Simulation summary

r2SCAN predicts that Nd2CoO4 in I4/mmm has a net magnetic moment of 1.2 μB per atom. HSE06 predicts that CdYAsO in P4/nmm, No. 129 has a net magnetic moment of 0.0 μB per atom. r2SCAN predicts that AgMgLa$_{6}$ in I4/mmm, No. 139 has a net magnetic moment of 0.0 μB per atom. r2SCAN predicts that AlZn$_{3}$Sc$_{2}$ in P6$_{3}$/mmc, No. 194 has a net magnetic moment of 0.1 μB per atom. r2SCAN+SOC predicts that CoTa in Pm$\bar{3}$m, No. 221 (remark: not the ground state) has a net magnetic moment of 0.9 μB per atom. r2SCAN gives W$_{2}$TaGe in P4$_{2}$/mmc, No. 131 a net magnetic moment of 0.0 μB per atom. r2SCAN gives pyrochlore Ti$_{2}$Nd$_{2}$O$_{7}$ (remark: 4f moments left out) a net magnetic moment of 0.0 μB per atom. PBEsol predicts that Cu$_{4}$MgLi in F$\bar{4}$3m, No. 216 has a net magnetic moment of 0.0 μB per atom. PBE0 gives andradite garnet Fe$_{2}$Ca$_{3}$Si$_{3}$O$_{12}$ (remark: in its own antiferromagnetic order) a net magnetic moment of 0.0 μB per atom. PBEsol predicts that Heusler Ni$_{2}$MnSb (+1% [001] uniaxial strain) has a net magnetic moment of 1.0 μB per atom. Experimentally, unstrained Ni2MnSb (Fm-3m) has a saturation moment per atom of 0.8175 μB (low-temperature magnetization). AM05+SOC predicts that InRh$_{2}$Mn in R$\bar{3}$m, No. 166 has a net magnetic moment of 0.0 μB per atom. mBEEF predicts that AlVSc$_{2}$O$_{6}$ in R3, No. 146 has a net magnetic moment of 0.2 μB per atom. r2SCAN predicts that Ga$_{2}$Co$_{5}$Fe in P4/mmm, No. 123 has a net magnetic moment of 1.4 μB per atom. r2SCAN+rVV10 gives LiZn2InTe4 in I-42m a net magnetic moment of 0.0 μB per atom. LDA+U predicts that CoTlCl$_{3}$ in P6$_{3}$/mmc, No. 194 has a net magnetic moment of 0.6 μB per atom. r2SCAN+rVV10 gives Ga$_{2}$CaAs$_{2}$ in R$\bar{3}$m, No. 166 a net magnetic moment of 0.0 μB per atom. r2SCAN+rVV10 predicts that ZnPdCa$_{2}$ in R3m, No. 160 has a net magnetic moment of 0.0 μB per atom. r2SCAN gives Cr$_{2}$Se$_{3}$ in P$\bar{3}$1c, No. 163 a net magnetic moment of 1.2 μB per atom. r2SCAN predicts that IrSr$_{4}$Ba in C2/c, No. 15 has a net magnetic moment of 0.1 μB per atom. r2SCAN predicts that Rh$_{2}$CaSr$_{7}$O$_{12}$ in R32, No. 155 has a net magnetic moment of 0.1 μB per atom. r2SCAN gives In$_{2}$Pd$_{5}$Ge in Pbam, No. 55 a net magnetic moment of 0.0 μB per atom. r2SCAN gives rutile-type RuO$_{2}$ a net magnetic moment of 0.0 μB per atom. optB86b-vdW gives InBi$_{2}$Te$_{4}$ in R$\bar{3}$m, No. 166 a net magnetic moment of 0.0 μB per atom. r2SCAN+rVV10 gives C$_{22}$H$_{34}$MnN$_{6}$O$_{12}$ in P$\bar{1}$, No. 2 a net magnetic moment of 0.1 μB per atom.